Simulation summary

PBEsol gives trigonal mercury zinc sulfide HgZn2S3 (space group P3m1) (remark: doubtful) a mean electronic relative permittivity of 7.735, a mean lattice thermal conductivity at 300 K of 2.563 W/(m K), a lattice thermal conductivity across the c axis at 300 K of 3.149 W/(m K), a lattice thermal conductivity along the c axis at 300 K of 1.391 W/(m K), a mean lattice thermal conductivity at 300 K with a single isotope of each element of 2.641 W/(m K) and a long-wavelength refractive index (mean over directions) of 2.781.
r2SCAN+U predicts that monoclinic potassium molybdenum oxide KMo3O9 (space group C2/m) has a largest atomic moment of 0.27 μB, a magnetisation of 0.00 T and a lead of parallel spins over the best other order of -51 meV per magnetic atom.
LDA predicts that zincblende aluminum phosphide (space group F-43m) (-1.6% biaxial strain in the (110) plane) has an energy relative to the unstrained cell of 5.896 meV/atom and a mean in-plane stress, positive in tension of -2.975 GPa.
r2SCAN predicts that monoclinic thorium vanadium oxide ThV2O6 (space group C2/m) has a largest atomic moment of 0.77 μB, a magnetisation of 0.00 T and a lead of parallel spins over the best other order of -2.6 meV per magnetic atom.
Measurements on HgS (P3121) find a band gap of 2.1 eV (red form). DD-RSH-CAM with spin-orbit coupling gives cinnabar (mercury sulfide) (space group P3121) a computed band gap of 2.4 eV.
r2SCAN+U+rVV10 gives triclinic manganese molybdenum chloride MnMoCl6 (space group P1) a volume of 25 Å³/atom.
HSE06 predicts that rhombohedral Br2CY2 (space group R-3m) has a computed band gap of 1.6 eV.
Experiment gives K3Fe2O4 (Fddd) a volume of 16.22 Å³/atom (diffraction). r2SCAN predicts that orthorhombic potassium iron oxide K3Fe2O4 (space group Fddd) has a volume of 16 Å³/atom.